First-principles data

Q: What does vdW-DF3-opt2 give for RbCaF3 (space group Pnma)?
A: The cell volume per atom is 17 Å3/atom.
As measured, RbCaF3 (Pm-3m) has a volume of 17.56 Å³/atom (diffraction).

Task: estimate the r2SCAN+D4 result for dihafnium selenide (Hf₂Se) (space group No. 194).
Answer: cell volume per atom 21 Å3/atom

Task: estimate the revPBE result for L12 NbIr₃.
Answer: cell volume per atom 15 Å3/atom
In the lab, it shows a volume of 14.72 Å³/atom (diffraction).

Task: estimate the PET-OMAD-S (machine-learned potential) result for SbAlP₂ (space group No. 156).
Answer: cell volume per atom 25 Å3/atom

Task: estimate the PBE result for AlB2-type titanium diboride.
Answer: cell volume per atom 9 Å3/atom
Experimentally, it has a volume of 8.59 Å³/atom (diffraction).

Q: What does HSE06 give for SrCaCdAs2 (space group Cmc21)?
A: The cell volume per atom is 27 Å3/atom.

Q: What does PBE give for ZrNiGe (space group No. 186)?
A: The cell volume per atom is 17 Å3/atom.

Task: estimate the r2SCAN result for NaHgAuO₂ (space group No. 9).
Answer: cell volume per atom 17 Å3/atom

Q: What does r2SCAN give for Cs₃RbSn (space group No. 166)?
A: The cell volume per atom is 79 Å3/atom.

Q: What does r2SCAN give for ordered Ta₀.₂₅Nb₀.₇₅Se₂ (space group No. 10) ((100) biaxial strain, ε = +1%)?
A: The cell volume per atom is 23 Å3/atom.

Task: estimate the PET-OMAD-S (machine-learned potential) result for barium triselenide (BaSe₃) (space group No. 113).
Answer: cell volume per atom 27 Å3/atom
When it is measured, the volume is 28.15 Å³/atom (diffraction).

Q: What does LAK give for boron nitride (BN) (space group No. 216)?
A: The cell volume per atom is 6 Å3/atom.
When BN (F-43m) is measured, the volume is 5.91 Å³/atom (diffraction).

Q: What does r2SCAN give for LiAg₂ (space group No. 139)?
A: The cell volume per atom is 16 Å3/atom.

Task: estimate the r2SCAN+rVV10 result for ordered Ga₀.₅Al₀.₅Se₀.₂₅S₀.₇₅ (space group No. 156).
Answer: cell volume per atom 22 Å3/atom

Task: estimate the r2SCAN+rVV10 result for KBaAu₄ (space group No. 191).
Answer: cell volume per atom 27 Å3/atom

Q: What does r2SCAN+rVV10 give for RbTl₂BSe₃ (space group No. 4)?
A: The cell volume per atom is 29 Å3/atom.

Task: estimate the r2SCAN+rVV10 result for CsBiCl2F2 (space group Cmcm).
Answer: cell volume per atom 26 Å3/atom

Task: estimate the r2SCAN result for Ho₂NiTe₂ (space group No. 115).
Answer: cell volume per atom 24 Å3/atom

Task: estimate the r2SCAN result for FeRh₄ (space group No. 87).
Answer: cell volume per atom 14 Å3/atom

Q: What does r2SCAN give for rock-salt lanthanum phosphide?
A: The cell volume per atom is 28 Å3/atom.
As measured, it has a volume of 27.34 Å³/atom (diffraction).

Q: What does r2SCAN give for C15 titanium diberyllide?
A: The cell volume per atom is 11 Å3/atom.

Q: What does r2SCAN+rVV10 give for CsHg2Cl5 (space group P31m)?
A: The cell volume per atom is 30 Å3/atom.

Q: What does LDA give for In₂AlAs₃ (space group No. 156)?
A: The cell volume per atom is 26 Å3/atom.

Q: What does r2SCAN give for calcium cyanamide (CaCN₂) (space group No. 166)?
A: The cell volume per atom is 15 Å3/atom.
When CaCN2 (R-3m) is measured, the volume is 14.54 Å³/atom (diffraction).